DFT results

Calculations on Ba$_2$PdH$_2$S$_{10}$O$_{34}$ (P-1) with DFT (r2SCAN) yield an electron DOS effective mass of 19 m₀, an effective density of states in the conduction band at 300 K of 2e+21 per cm³, an E$_{CB2}$ − E$_{CB1}$ of 3.07 eV, a density-of-states mass m$_d$* for holes of 18 m₀, an effective density of states in the valence band at 300 K of 1.9e+21 per cm³ and a ΔE(VB1–VB2) of 0.36 eV.
Calculations on NaLi$_3$GeO$_4$ (I4$_1$/a) with DFT (r2SCAN) yield a V$_{zz}$ at the Na nucleus of 0.52 ×10²¹ V/m², an asymmetry parameter η of the Na EFG tensor of 0.84, a Na quadrupolar coupling magnitude of 1.31 MHz, a highest zero-field quadrupole resonance frequency of the Na nuclei of 0.728 MHz, a V$_{zz}$ at the Ge nucleus of 2.70 ×10²¹ V/m² and an asymmetry parameter η of the Ge EFG tensor of 0.43.
Calculations on the barium gold silicide Ba$_2$AuSi (Cmcm) with DFT (r2SCAN) yield a reflectivity (450 nm) of 31 %, a reflectivity (550 nm) of 37 %, a reflectivity (633 nm) of 36 % and a reflectivity (650 nm) of 37 %.
With DFT (r2SCAN), we obtain for MnAl$_2$Se$_3$S (P1) a bandgap pressure coefficient α$_P$ of -48.6 meV/GPa, a calculated volume deformation potential of the band gap a$_V$ of 1.96 eV, a logarithmic derivative of the magnetic moment with respect to volume of 0.04 and a bulk modulus (K) of 40.3 GPa.
Calculations on Na2IrO3 (C2/m) with vdW-DF-cx yield a lattice parameter along the a axis of 5.489 Å, a lattice constant b of 9.479 Å, a cell length c of 5.584 Å and a β angle of 109.47 °. When it is measured, a = 5.427, b = 9.395, c = 5.614 Å (monoclinic honeycomb, single crystal, x-ray diffraction, on the paper's own axes).
With r²SCAN+rVV10, we obtain for Ruddlesden-Popper Ba$_4$Zr$_3$S$_{10}$ (I4/mmm) a V/N of 26.2 Å³/atom.
Calculations on the thulium molybdenum carbide Tm$_2$Mo$_2$C$_3$ (C2/m) with DFT (r2SCAN) yield a C$_{46}$ of 10.6 GPa.
With DFT (r2SCAN), we obtain for the Ce-Pu-Co-Sn compound Ce$_6$PuCoSn$_2$ (Fm-3m) a net spin moment of 0.00 μ_B/atom.
Calculations on interstitial H in Ba3Sr3Sb2N2 (P63/mmc) with r²SCAN+rVV10 with HSE06 band edges yield an E(+/−) - E$_{VBM}$ of 1.14 eV.
Calculations on the lanthanum silver tin selenide La$_2$AgSnSe$_5$ (Cmc2$_1$) with r²SCAN+rVV10 yield a V$_{zz}$ at the Ag nucleus of 10.5 ×10²¹ V/m², an asymmetry parameter η of the Ag EFG tensor of 0.08, a V$_{zz}$ at the Sn nucleus of -4.91 ×10²¹ V/m² and an asymmetry parameter η of the Sn EFG tensor of 0.03.
With r²SCAN+rVV10, we obtain for Sm$_3$SbO$_3$ (C2/m) a m$_e$* of 1.85 m₀.
Calculations on the Ca-Ir-Ga compound Ca$_3$Ir$_4$Ga$_4$ (I-43m) with DFT (r2SCAN) yield a DOS(E$_F$) of 0.39 per eV per atom.
Calculations on amorphous 51.5B$_2$O$_3$–24.2GeO$_2$–24.2SiO$_2$ (mol%) with r²SCAN+rVV10 (remark: a learned potential made the glass) yield a constant-volume specific heat (harmonic approximation, 100 K) of 0.295 J/(g K), a constant-volume specific heat (harmonic approximation, 150 K) of 0.425 J/(g K), a constant-volume specific heat (harmonic approximation, 200 K) of 0.541 J/(g K), a constant-volume specific heat (harmonic approximation, 250 K) of 0.642 J/(g K), a constant-volume specific heat (harmonic approximation, 300 K) of 0.731 J/(g K) and a constant-volume specific heat (harmonic approximation, 400 K) of 0.875 J/(g K).
With r²SCAN+rVV10, we obtain for the cesium manganese selenide Cs$_2$MnSe$_2$ (Ibam) (remark: without LO-TO splitting) a highest Γ-point phonon frequency of 226 cm^-1.
Calculations on GdHoCu$_2$O$_2$Se$_2$ (P4mm) with r²SCAN shifted to the HSE06 gap yield a refractive index in the long-wavelength limit of 2.61, a clamped-ion dielectric permittivity ε(∞) of 6.81, a refractive index at 589 nm of 2.81, a long-wavelength Δn of 0.081, an optical birefringence at 589 nm of 0.136 and a direct absorption edge (α = 1 μm⁻¹) of 2.44 eV.
Calculations on the Mg-Ir-Ga compound MgIrGa (I4mm) with DFT (r2SCAN) (remark: without LO-TO splitting) yield a highest Γ-point phonon frequency of 323 cm^-1.
With hybrid DFT (HSE06), we obtain for K vacancy in KGeO(PO4) (Pna21) (site 4a at 0.11 0.19 0) (remark: further charges may be stable) an E(0/−) - E$_{VBM}$ of 1.04 eV and an E$_{CBM}$ - E(0/−) of 4.60 eV.
With hybrid DFT (HSE06), we obtain for NaRa$_2$O$_6$Cl (Fm-3m) a m$_e$* of 0.47 m₀.
Calculations on Li6Zn3(BO3)4 (P-1) with DFT (r2SCAN) yield an energy above the hull (EAH) of 0.0 meV atom⁻¹, a cohesive energy of 5.22 eV/atom and a crystallographic density D$_x$ of 3.16 g/cm3.
Calculations on S on P's site in CaCuP (P63/mmc) (in the growth that favours it most) with r²SCAN with HSE06 band edges yield a defect formation energy at the valence band maximum (q = +1) of 1.72 eV and a defect formation energy at the valence band maximum (q = 0) of 2.10 eV.
With r²SCAN + SOC, we obtain for Fe4Pd5Pt2 (C2/m) a spin magnetization of 1.14 T.
Calculations on ZnSiBi$_2$ (I-42d) with HSE06+D3 yield a V/N of 29.1 Å³/atom.
Calculations on Pb$_8$Y$_6$OF$_{32}$ (R-3) with DFT (r2SCAN) yield an O 2p orbital occupancy per atom of 5.0, an occupied O 2p band centre relative to the VBM of -0.15 eV, a F 2p orbital occupancy per atom of 5.6 and an occupied F 2p band centre relative to the VBM of -3.45 eV.
With r²SCAN+rVV10, we obtain for a bilayer with GeBi$_2$Te$_4$ on top of SnS$_2$ a binding energy between the layers of 13.49 meV/Å^2, an interfacial distance of 3.492 Å and an interface dipole energy of -0.182 eV.
With DFT (r2SCAN), we obtain for the Ti-Pd-Pt compound Ti$_6$Pd$_5$Pt (Cmmm) a net spin moment of 0.00 μ_B/atom.
With r²SCAN+rVV10, we obtain for Ba$_2$SnGeN (P2$_1$/m) a Ba 5d contribution to N(E$_F$) in states per eV per Ba atom of 0.34, a Sn 5s contribution to N(E$_F$) in states per eV per Sn atom of 0.019, a Sn 5p contribution to N(E$_F$) in states per eV per Sn atom of 0.31, a Ge 4s contribution to N(E$_F$) in states per eV per Ge atom of 0.035, a Ge 4p contribution to N(E$_F$) in states per eV per Ge atom of 0.24 and a N 2p contribution to N(E$_F$) in states per eV per N atom of 0.14.
Calculations on ordered Bi$_2$Te$_{1.5}$Se$_{1.5}$ (Cm) with r²SCAN + SOC (remark: The undoped crystal's own electrons and holes change the coefficient by 10 μV/K or more up to 10¹⁸ per cm³ at 300 K, up to 10¹⁹ at 600 K and up to 10²⁰ at 900 K, and the second set's often at heavier doping and lower temperature too. Those values, of which some even have their sign reversed, hang on the gap, and on giving electrons and holes the same relaxation time. r2SCAN usually makes a gap too narrow. HSE06 gives these bands a gap of 0.21 eV) yield a σ/τ (undoped, best-conducting axis, 300 K) of 0.094 ×10¹⁸ per Ω m s, a σ/τ (undoped, best-conducting axis, 600 K) of 1.5 ×10¹⁸ per Ω m s, a σ/τ (undoped, best-conducting axis, 900 K) of 4.7 ×10¹⁸ per Ω m s, an undoped electrical conductivity normalised by relaxation time τ (second principal axis, 300 K) of 0.084 ×10¹⁸ per Ω m s, an undoped electrical conductivity normalised by relaxation time τ (second principal axis, 600 K) of 1.4 ×10¹⁸ per Ω m s and an undoped electrical conductivity normalised by relaxation time τ (second principal axis, 900 K) of 4.3 ×10¹⁸ per Ω m s.
Calculations on a neutral missing B atom in scandium iridium boride ScIr$_3$B$_4$ (P6$_3$/m) (2b lattice site, (x, y, z) = (0, 0, 0), B-rich chemical potential limit) with DFT (r2SCAN) yield an unrelaxed defect formation energy of 1.08 eV and a change in net magnetic moment of 0.0 μB.
With r²SCAN+rVV10, we obtain for the (51-3) surface plane of cesium scandium titanium sulfide Cs$_3$Sc$_3$Ti$_2$S$_{10}$ (Cm) a surface energy per unit area of 0.40 J m⁻².
Calculations on MgS(100) grown on PbSb$_2$O$_6$(10-12) with r²SCAN+rVV10 yield a work of separation W$_{sep}$ of 1.08 J m⁻², a shortest interatomic distance across the interface of 1.98 Å and an interface dipole potential of -0.778 eV.
With Boltzmann equation in r²SCAN, we obtain for rock-salt SrO (Fm-3m) a fraction of the phonon thermal conductivity carried by interband tunneling at 300 K (r2SCAN BTE) of 0.84 %, a r2SCAN Boltzmann-transport lattice thermal conductivity anisotropy (highest/lowest direction) at 300 K of 1.00, a lattice thermal conductivity along the least conductive direction at 300 K (r2SCAN) of 13.31 W m-1 K-1, a r2SCAN BTE mode-averaged phonon linewidth normalized by frequency at 300 K of 2.87 % and a lattice thermal conductivity (κ$_{xx}$ + κ$_{yy}$ + κ$_{zz}$)/3 at 300 K (r2SCAN, BTE) of 13.31 W m-1 K-1. As measured, it has a thermal conductivity of 10 W/(m K) (ceramic, 298 K).
Calculations on S on the Se site in palladium zinc selenide Pd$_5$ZnSe (P4/mmm) (on 1 of 4 sublattice sites) with DFT-PBEsol yield a substitution energy of -0.14 eV.